First-principles data

formula; symmetry; system; expt.; method; result
Rb₂TcOF₄; Cmcm; element: Tc; -; r2SCAN+U+V; "average Hubbard interaction ⟨U⟩ by the linear-response (LR) method at the r2SCAN level 4.10 eV; average metal–ligand intersite Hubbard V from linear response (r2SCAN) 1.10 eV"
PdSb₅; P3̄m1; spin-paired calculation; -; DFT-r2SCAN; cell volume per atom 26 Å³ per atom
xenotime yttrium(III) phosphate; -; -; -; DFT-PBEsol; "Voigt–Reuss–Hill shear modulus 63.94 GPa; Hill Young's modulus E_H 167.5 GPa; elastic stiffness constant C11 271.3 GPa; elastic stiffness constant C12 31.28 GPa; elastic stiffness constant C13 97.68 GPa; elastic stiffness constant C33 364.2 GPa"
VO₂ (vanadium(IV) oxide); Imma; -; VO2 (P21/c): volume = 9.79 Å³/atom (diffraction); r2SCAN+U; cell volume per atom 24 Å³ per atom